Computed values

At the DFT-r2SCAN level, K2S2O6 in P321 shows a calculated energy gap of 6.00 eV.

According to G₀W₀@HSE06 with spin-orbit coupling, NaCl-type SrO (start: HSE06) has a calculated energy gap of 6.06 eV. Experimentally, SrO (Fm-3m) has a band gap of 6.0 eV (NaCl type, approximate).

According to DFT-HSE06, Tl₈PaSe₆ in R3̄ has a calculated energy gap of 1.50 eV.

At the DD-r2SCANH with spin-orbit coupling level, Zn2Si2As3P in C2 shows a calculated energy gap of 1.81 eV.

According to PBEsol+D3, Cd₃Zn₅S₈ in P3m1 has a calculated energy gap of 1.21 eV.

According to DFT-HSE06, KHf₂N₃ in P3̄m1 has a calculated energy gap of 2.76 eV.

At the DFT-r2SCAN level, SrY₂O₄ in Cmcm shows a calculated energy gap of 3.68 eV. When SrY2O4 (Pnma) is measured, the band gap is 6.1 eV (vacuum-ultraviolet reflectance).

According to DFT-r2SCAN, TlCd₃(CO₃)₄ in R32 has a calculated energy gap of 0.38 eV.

At the DD-RSH-CAM with spin-orbit coupling level, Ag₃BiF₆ in P2₁/c shows a calculated energy gap of 5.72 eV.

According to DFT-HSE06, CsAu(SeO₄)₂ in C2/m has a calculated energy gap of 3.19 eV.

According to DFT-HSE06, Rb₂ScCuP₂ in P4̄m2 has a calculated energy gap of 2.03 eV.

At the mBEEF level, SnIn₂GeP₄ in Fmm2 (+3% isotropic strain within the (001) plane) shows a calculated energy gap of 0.00 eV.

At the DFT-HSE06 level, CsHgBr₂ in I4̄2m shows a calculated energy gap of 1.27 eV.

At the GW (G₀W₀@r2SCAN) level, α-cristobalite SiO₂ shows a calculated energy gap of 9.60 eV. As measured, SiO2 (α-quartz, P3121) has a band gap of 8.9 eV.

At the DFT-HSE06 level, AgF in P6₃/mmc shows a calculated energy gap of 1.70 eV. Measurements on AgF (phase not stated) find a band gap of 2.8 eV (single crystal, indirect).

At the DFT-HSE06 level, CdZn₄Te₅ in P3m1 shows a calculated energy gap of 1.81 eV.

At the DFT-HSE06 level, BaLa3(BO3)4 in R32 shows a calculated energy gap of 0.00 eV.

According to DFT-HSE06, a disordered solid solution of Ge(Se₁₋ₓSₓ)₂ (x = 0.375) in Fdd2 has a calculated energy gap of 2.73 eV.

According to DFT-HSE06, double perovskite Ca₃WO₆ has a calculated energy gap of 4.70 eV. Experiment gives it a band gap of 3.6 eV (powder, diffuse reflectance).

According to DFT-r2SCAN, RbLiGaF₆ in Imma has a calculated energy gap of 0.00 eV.

According to DFT-PBEsol, Pt₅IrGe₂Si in Amm2 has a calculated energy gap of 0.00 eV.

At the DFT-HSE06 level, CeAgTeSe in R3̄m shows a calculated energy gap of 2.23 eV.

According to DFT-HSE06, SrHPO3·H2O in P21/c has a calculated energy gap of 7.65 eV.

At the r2SCAN+rVV10 level, Zn₃Sn₂P₄Te in I4̄m2 shows a calculated energy gap of 0.81 eV.

According to DFT-HSE06, Zn(HF)₂(AsF₆)₂ in P1̄ has a calculated energy gap of 7.49 eV.

At the DFT-HSE06 level, LiH₂C₅O₄ in P1̄ shows a calculated energy gap of 4.24 eV.

At the GW (G₀W₀@HSE06) level, Y₂Mo₂O₇ in I4₁/a shows a calculated energy gap of 1.26 eV.

At the DFT-HSE06 level, RaBPO₅ in P3₂21 shows a calculated energy gap of 7.12 eV.

According to DFT-HSE06, Rb₄HIBr₂ in P2/m has a calculated energy gap of 4.11 eV.

According to DFT-HSE06, ScSbSe in I4/mmm (constrained to the ScAsSe lattice) has a calculated energy gap of 0.00 eV.

According to DFT-r2SCAN, BaTi₃Ga₅ in Pmm2 has a calculated energy gap of 0.00 eV.

At the DFT-HSE06 level, SrAuBi in P6₃mc shows a calculated energy gap of 0.00 eV.